DFT results

Calculations on Nb3Mn (Fm-3m) with r2SCAN yield an avg. Bader charge (Nb) of 0.12 e and an avg. Bader charge (Mn) of -0.37 e.

With r2SCAN, we obtain for tetragonal Ta2RhH2 (I4/mmm) a formation energy per atom of -0.33 eV per atom.

Calculations on monoclinic AuGaSe2 (Cc) with r2SCAN+rVV10 yield an E_above_hull of 43 meV/atom, a crystal binding energy relative to isolated atoms of 3.47 eV per atom, a volumetric mass density of 7.41 g/cm^3 and a formation energy per atom including spin-orbit coupling of -0.399 eV per atom.

Calculations on Mg6SiO8 (Fm-3m) with HSE06 yield a calculated bandgap of 6.84 eV.

With HSE06 + spin-orbit coupling, we obtain for electron transport in triclinic Ag2PdSnF8 (P-1) a highest power factor normalised by the relaxation time at 300 K of 12 ×10¹⁰ W/(m K² s), a highest power factor normalised by the relaxation time at 600 K of 16 ×10¹⁰ W/(m K² s) and a highest power factor normalised by the relaxation time at 900 K of 15 ×10¹⁰ W/(m K² s).

With r2SCAN, we obtain for orthorhombic Ag2SeO4 (silver selenate) (Fddd) a m*_DOS (electrons) of 0.36 m_e, a N_c at 300 K of 5.5e+18 cm⁻³, an energy separation to the next conduction band of 3.64 eV, a valence-band hole effective mass of 4.0 m_e, a m*_DOS,h of 8.4 m_e and a 300 K effective density of valence-band states N_V of 6.2e+20 cm⁻³.

Calculations on ScMnAsO (P4/nmm) (+1% biaxial strain in the (001) plane) with PBEsol yield a cell volume per atom of 13.8 Å³/atom.

Calculations on tetragonal Pd6PtCu2 (P42/mnm) with r2SCAN yield an abs(m_spin) on Pd (SOC) of 0.21 Bohr magnetons, an abs(m_spin) on Pt (SOC) of 0.27 Bohr magnetons and a total spin moment M_spin with spin–orbit coupling (SOC) of 1.51 μB per formula unit.

Calculations on holes in LaAs2P3 (P21/m) with r2SCAN + spin-orbit coupling (remark: The undoped crystal's own electrons and holes change the coefficient by 10 μV/K or more up to 10²⁰ per cm³ at 300 K, up to 10²⁰ at 600 K and up to 10²⁰ at 900 K, and the second set's often at heavier doping and lower temperature too. Those values, of which some even have their sign reversed, hang on the overlap, and on giving electrons and holes the same relaxation time. r2SCAN can close a real gap. HSE06 gives these bands a gap of 0.09 eV) yield a Seebeck coefficient α for a doping density of 1e+20/cm³ at 900 K of 35 uV/K and a Seebeck coefficient α for a doping density of 1e+21/cm³ at 900 K of 74 uV/K.

With r2SCAN+rVV10, we obtain for Pnma NiSi(111) on R-3c InF3(10-14) (remark: this method failed a lab check: work of separation) a W_sep of 1.62 J/m2.

With LDA, we obtain for Tl2PdHgCl6 (C2/m) (remark: doubtful: it includes the strain energy of another functional's geometry) a formation energy per atom of -0.84 eV per atom.

Calculations on electrons in GaAl2N3 (Cc) with r2SCAN + spin-orbit coupling yield a largest ratio of power factor to scattering time at 300 K with a thermopower of at least 100 μV/K in magnitude of 8.7 ×10¹⁰ W/(m K² s).

With HSE06, we obtain for cubic Si4GeC3 (P-43m) ((001)-plane biaxial strain: +1.6%) an elastic strain energy of 6.540 meV/atom and a ⟨σ_∥⟩ (tension positive) of 5.114 GPa.

With PBEsol, we obtain for LaPdMnGe2 (I-4m2) (at 20 GPa) a minimum optical phonon frequency ω_min at the Γ point (imaginary modes negative) of 104.6 cm^-1.

With r2SCAN with HSE06 band edges, we obtain for HfRh on top of 3C-SiC(110) (remark: this method failed its lab check) an n-type Schottky barrier height of 1.28 eV and a p-type Schottky barrier height of 0.94 eV.

With LDA, we obtain for monoclinic Ca4H6BrCl (C2/m) an ε_∞ (isotropic average) of 5.204 and a directionally averaged long-wavelength refractive index of 2.281.

With r2SCAN+U+rVV10, we obtain for InVF2 (R-3m) a size of the V NMR quadrupolar coupling C_Q of 1.61 MHz, a highest NQR transition frequency for V of 0.343 MHz, an electric field gradient V_zz at F of -3.54 ×10²¹ V/m² and an EFG asymmetry parameter η at the F site of 0.09.

Calculations on cubic ZrCuIn (F-43m) with r2SCAN yield a formation energy per atom of -0.33 eV per atom.

Calculations on triclinic SbAsSe4 (P1) with r2SCAN+rVV10 yield a total magnetic moment per atom of 0.00 μ_B/atom.

Calculations on C15 ZrFe2 (Fd-3m) with BLYP yield an incompressibility of 139 GPa. As measured, it has a bulk modulus of 129 GPa (polycrystal, sound velocities).

With PBEsol, we obtain for tetragonal Zr5NbAu2 (P-4m2) a minimum optical phonon frequency ω_min at the Γ point (imaginary modes negative) of 87.72 cm^-1.

With r2SCAN, we obtain for monoclinic SrPt2AlSn (P21/m) a size of the Al NMR quadrupolar coupling C_Q of 2.07 MHz, a highest NQR transition frequency for Al of 0.621 MHz and an electric field gradient V_zz at Sn of 1.60 ×10²¹ V/m².

With r2SCAN, we obtain for trigonal MgCO3 (magnesium carbonate) (P321) (at 600 kelvin) a κ_L ∥ a (within one 100 nm grain) of 4.7 W m⁻¹ K⁻¹, a lattice thermal conductivity κ_L of an individual 100 nm crystallite along the b axis of 4.7 W m⁻¹ K⁻¹ and an intragranular κ_lat along the c axis (grain size 100 nm) of 3.6 W m⁻¹ K⁻¹.

With r2SCAN+rVV10, we obtain for Sr3B2Se6 (C2/c) (remark: without LO-TO splitting) a maximum zone-center phonon frequency (no LO-TO splitting) of 764 cm^-1.

With LAK, we obtain for half-Heusler HfPdSn (F-43m) a length of lattice vector a of 6.417 Å. In experiments on it, a = 6.299 Å (diffraction).

Calculations on Ti5Ta5Mo2 (C2/m) with r2SCAN yield a Drude plasma energy ħΩ_p of 3.80 eV, an RMS Fermi velocity of 2.86 ×10⁵ m/s, a ρ_0λ product of 10.7 ×10⁻¹⁶ Ω m², a plasma frequency along the direction where it is lowest of 3.54 eV, a highest plasma frequency ω_p in any direction of 4.09 eV and a resistivity scaling figure of merit ρλ for the best axis of 9.19 ×10⁻¹⁶ Ω m².

Calculations on trigonal BSeF (P3m1) with r2SCAN+rVV10 yield a pressure derivative of the band gap of 1.7 meV/GPa, a calculated dE_g/d ln V of -0.04 eV, a calculated slope of the minimum direct gap vs. ln(V/V_0) of -1.42 eV and a K of 24.4 GPa.

With r2SCAN+U, we obtain for La15Ni8O32 (Cm) a N(E_F) of 0.083 per eV per atom.

With r2SCAN+rVV10, we obtain for SrCa3Te4 (Cmmm) a second-order elastic constant C11 of 73.4 GPa, a second-order elastic constant C12 of 13.3 GPa, a second-order elastic constant C13 of 34.4 GPa, a second-order elastic constant C22 of 94.4 GPa, a second-order elastic constant C23 of 13.4 GPa and a second-order elastic constant C33 of 73.0 GPa.

Calculations on hexagonal SrZnSb (P63/mmc) with r2SCAN yield a cell volume per atom of 27.7 Å³/atom.

With r2SCAN, we obtain for La2CuAu2 (C2/m) a number of 5d electrons per gold atom in filled states of 9.6 and a barycentre of the filled part of the Au 5d band referenced to the Fermi energy of -5.08 eV.

Calculations on the (10-10) surface of Sn(SeO4)2 (P-3) with r2SCAN+rVV10 yield a surface ionization potential (semilocal DFT) of 9.34 eV and a surface electron affinity at the semilocal level of 6.52 eV.